Simulation summary

Crystal & Symmetry & Functional & Remark & Heat of formation [eV per atom] & expt. \\
\hline
VFe$_{4}$Pd & #216 & MACE-MPA-0 (machine-learned potential) & - & -0.07 & - \\
AuSnBi & #216 & PBEsol & - & -0.09 & - \\
In4GaN5 & P21 & r²SCAN+rVV10 & - & -0.25 & - \\
Fe$_{8}$RuNi & #156 & PBEsol & - & 0.05 & - \\
HgAlSbTe & #160 & r²SCAN & - & -0.25 & - \\
RbAm(NH$_{2}$)$_{3}$ & #15 & r²SCAN & - & -0.49 & - \\
In$_{4}$GeSb$_{2}$Se & #121 & PET-MAD-S 1.6+D3(BJ) (machine-learned potential) & - & -0.23 & - \\
Ca$_{2}$SiSe$_{4}$ & #40 & r²SCAN+D3(BJ) & doubtful: it includes the strain energy of another functional's geometry & -1.54 & - \\
Ba$_{2}$SrPuO$_{6}$ & #14 & r²SCAN+U & - & -3.08 & Ba2SrPuO6 (phase not stated): formation enthalpy -3023.3 kJ/mol (single crystal, 298.15 K) \\
CaLaCo2H6 & Fm-3m & r²SCAN & - & -0.45 & - \\
Cr3Si-type Mo$_{3}$Si & - & PBEsol & - & -0.37 & formation enthalpy -122 kJ/mol (molten-electrolyte EMF) \\
half-Heusler VCoGe & - & r²SCAN & - & -0.38 & - \\
CaLa$_{2}$SnO$_{6}$ & #148 & r²SCAN & - & -3.09 & - \\
TiPO4 & Pnma & r²SCAN+U & - & -2.85 & - \\
Zr$_{2}$TiN$_{2}$ & #71 & r²SCAN & - & -1.54 & - \\
NbVMn & #74 & r²SCAN & - & -0.10 & - \\
RaB$_{12}$H$_{12}$ & #159 & r²SCAN & - & -0.39 & - \\
H$_{2}$MgF$_{4}$ & #12 & rev-vdW-DF2 & - & -2.38 & - \\
C$_{32}$H$_{30}$Fe$_{2}$N$_{4}$O$_{2}$ & #2 & r²SCAN+rVV10 & - & -0.04 & - \\
KSnP & #186 & r²SCAN+rVV10 & - & -0.47 & - \\
Ti$_{6}$CuC$_{4}$ & #63 & r²SCAN & - & -0.80 & - \\
LaPbSOCl & #6 & SevenNet-0+D3(BJ) (machine-learned potential) & - & -2.02 & - \\
La$_{2}$GaTe & #166 & AM05 & - & -0.98 & - \\
NbIr$_{2}$ & #12 & r²SCAN & - & -0.45 & - \\